Formula	Symmetry	System	measured	Functional	Average volume per atom [Å³/atom]
triclinic CrO8P2SrZn	P-1	-	-	r²SCAN+U	11.9
quaternary Heusler CoCrFeGa	-	-	-	r²SCAN	12.0
B2 calcium telluride	-	-	CaTe (Fm-3m): volume = 31.93 Å³/atom (diffraction)	r²SCAN+rVV10	29.6
monoclinic AsAu2Cs3KP	Pm	-2% biaxial strain in the (001) plane	-	r²SCAN	34.1
monoclinic potassium tetrachloroferrate(III) (KFeCl4)	P2_1/c	-	KFeCl4 (P21): volume = 29.37 Å³/atom (293 K, diffraction)	r²SCAN	29.4
triclinic Cl3H9N3Sc	P-1	-	-	r²SCAN+rVV10	11.7
monoclinic Al2Cu4GaInO8	C2/m	-	-	PBEsol	11.1
hexagonal zinc indium sulfide	P-3m1	-	volume = 22.63 Å³/atom (diffraction)	r²SCAN+rVV10	23.1
monoclinic CaNa2O6Pd2	C2/m	-	-	r²SCAN	12.6
tetragonal In2Sn	I4/mmm	no spin	-	r²SCAN	26.7
trigonal Au7Ga12Sr2	P-3	-	-	r²SCAN	19.6
NaInTe2	I4/mcm	-	volume = 31.53 Å³/atom (diffraction)	PBE	32.2